DFT (r2SCAN) predicts that NaSr2LaSe4 in P2/m (lattice parameters set to NaSr2LaS4 values) has a lowest optical phonon at the zone centre (negative if imaginary) of 60.94 cm⁻¹.
hybrid DFT (HSE06) predicts that AuS in C2/m has a theoretical least direct gap of 1.84 eV, a theoretical band gap with spin-orbit coupling of 0.66 eV and a theoretical least direct gap with spin-orbit coupling of 1.84 eV.
r2SCAN+rVV10 predicts that KPb4Sn10MoTe16 in P4/mmm has a formation energy of -0.4 eV/atom.
DFT (r2SCAN) predicts that MnB4 in Immm has a nearest neighbours (B–B) of 1.70 Å and a nearest neighbours (Mn–B) of 2.05 Å.
DFT (r2SCAN) gives BaLa5Ga3 in Amm2 a formation energy of -0.5 eV/atom.
DFT (r2SCAN) predicts that In3AsS2 in Immm has a magnetic moment of 0.0 μB/atom.
HSE06 + SOC gives electrons in CdZnTe2 in Cm a Seebeck coefficient at 900 K (doping 1e+18 per cm³) of -361 μV/K, a Seebeck coefficient at 900 K (doping 1e+19 per cm³) of -178 μV/K and a Seebeck coefficient at 900 K (doping 1e+20 per cm³) of -74 μV/K.
r2SCAN+U predicts that Li2MnGeO4 in Pmn21 has a nearest neighbours (Ge–O) of 1.76 Å, a nearest neighbours (Li–O) of 1.95 Å and a nearest neighbours (Mn–O) of 2.05 Å.
DFT (r2SCAN) predicts that Ca2MnPd7P3 in I-4m2 has a mean Bader basin volume (Ca) of 12.8 Å³, a mean Bader basin volume (Mn) of 11.6 Å³, a mean Bader basin volume (Pd) of 18.6 Å³ and a mean Bader basin volume (P) of 17.2 Å³.
DFT (r2SCAN) gives HfTa2Pd9 in I4/mmm a field gradient Vzz (Hf) of -9.90 ×10²¹ V/m², a field gradient's asymmetry (Hf) of 0.00, a quadrupole coupling size (Hf) of 807 MHz, a highest NQR line (Hf) of 173 MHz, a field gradient Vzz (Ta) of -9.20 ×10²¹ V/m² and a field gradient's asymmetry (Ta) of 0.00.
DFT (r2SCAN) predicts that Cr3Al in Pm-3n (remark: The state that began with all its spins parallel has lost its moments, and lies 157 meV per spin above this order in r2SCAN, which is far less than parallel spins do in the model. So its spins don't follow the model, and none of these values can be relied on) has a Neel temperature of 880 K, a mean field temperature of 2050 K, a Curie Weiss temperature of -3650 K, a magnon bandwidth of 539 meV and a fastest magnon speed of 130 km/s.
r2SCAN+rVV10 gives monoclinic Pt3Si(10-1)/cubic FeS2(100) a shortest distance across of 2.22 Å and an interface dipole of 0.73 eV.
DFT (r2SCAN) gives ZrTiInAl in P4mm an absorption of a small sphere in water (400 to 700 nm) of 15 μm²/μm³ and an absorption of a small sphere in water (700 to 1350 nm) of 6.3 μm²/μm³.
r2SCAN+rVV10 gives amorphous 65.4SiO2–15.1B2O3–10.7P2O5–8.8ZnO (mol%) (remark: a learned potential made the glass) a density of 2.34 g/cm³.
r2SCAN+rVV10 gives CuAu-ordered Ga2SbAs a bulk modulus of 64 GPa.
DFT (r2SCAN) gives the 119Sn Mössbauer spectrum of Li4Ni3Fe3Sn2O16 in Cm a mean isomer shift against CaSnO3 or SnO2 of 0.23 mm/s.
r2SCAN+rVV10 with HSE06 band edges gives P21/c Pd7Se2(001) on Fm-3m LiI(100) (remark: this method failed a lab check: a barrier's change between two metals on one substrate) an electron barrier of 2.98 eV and a hole barrier of 1.99 eV.
r2SCAN with HSE06 band edges gives gallium-site sodium in GaN (at the allowed chemical potentials that minimize its formation energy) (remark: further charges may be stable) a formation energy with Fermi level at valence band top (charge -1) of 5.97 eV and a formation energy with Fermi level at valence band top (charge -2) of 7.46 eV.
r2SCAN+rVV10 gives CoSiTe4 in P21 a formation energy of -0.1 eV/atom.
r2SCAN+rVV10 predicts that BaSiN2 in Cmce has a theoretical band gap of 3.4 eV. In the lab, it shows a band gap of 4.1 eV (powder, diffuse reflectance).
r2SCAN+U predicts that CaFe2(SeO3)4 in P1 has an electron density of states mass of 22 m_e, an effective density of conduction states at 300 K of 2.6e+21 per cm³, a distance to the next conduction band of its spin of 0.06 eV, a hole mass of 4.5 m_e, a hole density of states mass of 5.2 m_e and an effective density of valence states at 300 K of 3e+20 per cm³.
MACE-MPA-0 (machine-learned potential) gives Hg2GePbP4 in I-4 an elastic constant C44 of 16.95 GPa, a Poisson's ratio (Hill average) of 0.368, a longitudinal speed of sound in a polycrystal of 3.361 km/s, a transverse speed of sound in a polycrystal of 1.535 km/s and an elastic Debye temperature of 175.1 K.
HSE06 + SOC predicts that holes in Cs2Pt3S4 in Fmmm has a Seebeck coefficient at 600 K (doping 1e+18 per cm³) of 684 μV/K, a Seebeck coefficient at 600 K (doping 1e+19 per cm³) of 486 μV/K, a Seebeck coefficient at 600 K (doping 1e+20 per cm³) of 295 μV/K and a Seebeck coefficient at 600 K (doping 1e+21 per cm³) of 130 μV/K.
r2SCAN+SOC predicts that a neutral missing calcium atom (site 2 of 2) in Ca2BiSb in R3m (32-atom host supercell) has a density of states within about 0.4 eV of the Fermi level of 0.234 states/eV per atom.
DFT (r2SCAN) gives La2ZnPdO6 in P21/c (calculated at 300 K) a median free path (heat carriers) of 40 nm, a median speed (heat carriers) of 2.7 km/s and a median lifetime (heat carriers) of 12 ps.
DFT (r2SCAN) predicts that La3Au2Ge2 in C2/m has a permittivity at 633 nm (ε1) of 2.0 and a permittivity at 633 nm (ε2) of 17.
r2SCAN+rVV10 predicts that trigonal Nd2O2Se(01-11)/cubic SrTiO3(100) has a work of separation of 1.46 J/m², a shortest distance across of 1.98 Å and an interface dipole of -0.328 eV.
r2SCAN+rVV10 gives Fr2MnS2 in Ibam a magnetic moment of 0.0 μB/atom.
r2SCAN with HSE06 band edges predicts that Mo vacancy in Sr2MgMoO6 in I4/m (in the growth that favours it most) (remark: further charges may be stable) has a formation energy with Fermi level in mid gap of 6.64 eV.
HSE06 + SOC predicts that holes in LiBa2AlS4 in P21/m has a highest power factor over relaxation time (300 K) of 9.4 ×10¹⁰ W/(m K² s), a highest power factor over relaxation time (600 K) of 20 ×10¹⁰ W/(m K² s) and a highest power factor over relaxation time (900 K) of 29 ×10¹⁰ W/(m K² s).
r2SCAN+rVV10 gives cubic TbHg(110)/monoclinic Lu2Si2O7(110) a shortest distance across of 2.25 Å and an interface dipole of 0.560 eV.
hybrid DFT (HSE06) predicts that VP4O12 in P21 has a theoretical least direct gap of 3.14 eV.